{"formula": "β-B2O3", "sg": "Cmc21", "case": "N on O's site, site 8b at 0.21 0.13 0.35", "xc": "r2SCAN with HSE06 band edges", "remark": "further charges may be stable", "unpaired electrons (charge 0)": 1, "unpaired electrons (charge -1)": 0.00}
{"formula": "Mg₆AuGa₂", "sg": "Immm", "xc": "r2SCAN meta-GGA", "mean Bader charge (Mg) [e]": 1.46, "mean Bader charge (Au) [e]": -2.98, "mean Bader charge (Ga) [e]": -2.88}
{"formula": "NaIr₄P₁₂", "sg": "Im3̄", "case": "193Ir Mössbauer spectrum", "xc": "r2SCAN meta-GGA", "isomer shift against Ir metal (Ir) [mm/s]": 0.34}
{"formula": "Hf₂Ge", "sg": "I4/mcm", "case": "uniaxially strained by +1.5% along [100]", "xc": "DFT (PBEsol)", "resistivity at 300 K [μΩ cm]": 23.2, "experimental value": "unstrained Hf2Ge (I4/mcm): resistivity 40 μΩ cm (polycrystal, 293 K, four-probe)"}
{"formula": "ordered Bi₂Te₁.₅S₁.₅", "sg": "R3m", "case": "V_S, 3a position with (x, y, z) = (0, 0, 0.69)", "xc": "r2SCAN+rVV10 with HSE06 band edges", "remark": "further charges may be stable", "transition level above valence band (+2/0) [eV]": 0.69, "transition level below conduction band (+2/0) [eV]": 0.04}
{"formula": "Fm-3m ThGe(100) on Pmmn Cu3Al(021)", "xc": "r2SCAN+rVV10", "work of separation [J/m²]": 2.42, "shortest distance across [Å]": 2.38, "contact potential [eV]": -0.97}
{"formula": "ordered MgHf₀.₅Ti₀.₅", "sg": "R3m", "xc": "r2SCAN meta-GGA", "interband ε2 (0.5 eV)": 35, "interband ε2 (0.75 eV)": 65, "interband ε2 (1 eV)": 51, "interband ε2 (1.25 eV)": 61, "interband ε2 (1.5 eV)": 49, "interband ε2 (2 eV)": 32}
{"formula": "LuCo2Ge2", "sg": "I4/mmm", "case": "+1.5% uniaxial strain along [001]", "xc": "DFT-LDA", "volume [Å³ per atom]": 14.6}
{"formula": "ScTiCu4Al2", "sg": "I41/amd", "xc": "r2SCAN meta-GGA", "plasma frequency [eV]": 4.22, "rms Fermi velocity [×10⁵ m/s]": 5.96, "resistivity times mean free path [×10⁻¹⁶ Ω m²]": 17.2, "lowest plasma frequency [eV]": 4.12, "highest plasma frequency [eV]": 4.27, "resistivity times mean free path along best axis [×10⁻¹⁶ Ω m²]": 16.6}
{"formula": "La9Ru4In5", "sg": "I4/mmm", "case": "99Ru Mössbauer spectrum", "xc": "r2SCAN meta-GGA", "isomer shift against Ru metal (Ru) [mm/s]": -0.18, "quadrupole coupling (Ru) [mm/s]": 1.63, "field gradient Vzz (Ru) [×10²¹ V/m²]": 21.0, "field gradient's asymmetry (Ru)": 0.09}
{"formula": "Tl(0001)/wolframite-type MgWO₄(010)", "xc": "r2SCAN+rVV10 with HSE06 band edges", "electron barrier [eV]": 0.52}
{"formula": "Fd3̄m LaNi₂(110)/R3m BaTiO₃(112̄0) stack", "xc": "r2SCAN+rVV10 with HSE06 band edges", "remark": "this method failed a lab check: a barrier's change between two metals on one substrate", "electron barrier [eV]": 0.24, "hole barrier [eV]": 3.43}
{"formula": "CsNiCl₃", "sg": "P6₃/mmc", "case": "(112̄0)-oriented surface, top layer Cl, then CsNiCl", "xc": "r2SCAN+U+rVV10", "calculated gap at face [eV]": 2.85}
{"formula": "AgBr7", "sg": "P-1", "xc": "r2SCAN+rVV10 shifted to the HSE06 gap", "refractive index at 589 nm (nearly perpendicular to the ac plane)": 1.86, "refractive index at 589 nm (at 25° from a)": 3.14, "refractive index at 589 nm (at 34° from c)": 3.50}
{"formula": "BaPt₂Sb₂", "sg": "C2/m", "xc": "r2SCAN+rVV10", "interband ε2 (3 eV)": 9.7, "interband ε2 (5 eV)": 7.8}
{"formula": "RhCu₂In", "sg": "P4/mmm", "case": "uniaxially strained by +1.2% along [001]", "xc": "SevenNet-l3i5 (machine-learned potential)", "lowest optical phonon at the zone centre (negative if imaginary) [cm⁻¹]": 105.5}